Calculated properties

* Li2Pb2S3 (R-3m): r2SCAN+rVV10 atomic volume 21.8 Å^3/atom
* monoclinic LiPr(CO3)2 (C2/c): DFT (r2SCAN) atomic volume 11.1 Å^3/atom
* tetragonal FeRhSe2 (P-4m2): r2SCAN+rVV10 atomic volume 20.0 Å^3/atom
* rhombohedral Ni2Cu3 (R-3m): DFT (r2SCAN) atomic volume 11.0 Å^3/atom
* orthorhombic BaSrAl4S4Se4 (C222): DFT (r2SCAN) atomic volume 26.5 Å^3/atom
* PbSnO3 (C2/m), -1.5% biaxial strain in the (001) plane: rev-vdW-DF2 atomic volume 15.4 Å^3/atom [measured: unstrained PbSnO3 (Fd-3m): volume 15.39 Å³/atom (diffraction)]
* rhombohedral HgInPSe (R3m): PET-OMAD-S (machine-learned potential) atomic volume 26.9 Å^3/atom
* B3N2As (R32), -1.5% biaxial strain in the (0001) plane: rVV10 atomic volume 13.1 Å^3/atom
* WMo2Te2Se4 (P3m1): r2SCAN+rVV10 atomic volume 22.9 Å^3/atom
* tetragonal Au3Pd2 (I4/mmm): PET-OMAD-S (machine-learned potential) atomic volume 15.9 Å^3/atom
* rhombohedral Sr2AuP (R3m): DFT (r2SCAN) atomic volume 31.9 Å^3/atom
* VP (I41md): DFT (r2SCAN) atomic volume 13.2 Å^3/atom [measured: VP (P63/mmc): volume 13.62 Å³/atom (diffraction)]
* tetragonal CuAuGaAlTe4 (I-4): r2SCAN+rVV10 atomic volume 28.2 Å^3/atom
* BeB2C2 (Pmmn): rev-vdW-DF2 atomic volume 7.8 Å^3/atom
* orthorhombic GaAl2P3 (Pmn2_1): DFT (r2SCAN) atomic volume 20.5 Å^3/atom
* orthorhombic Mg3Ga2Al (Ibam): DFT-PBEsol atomic volume 19.6 Å^3/atom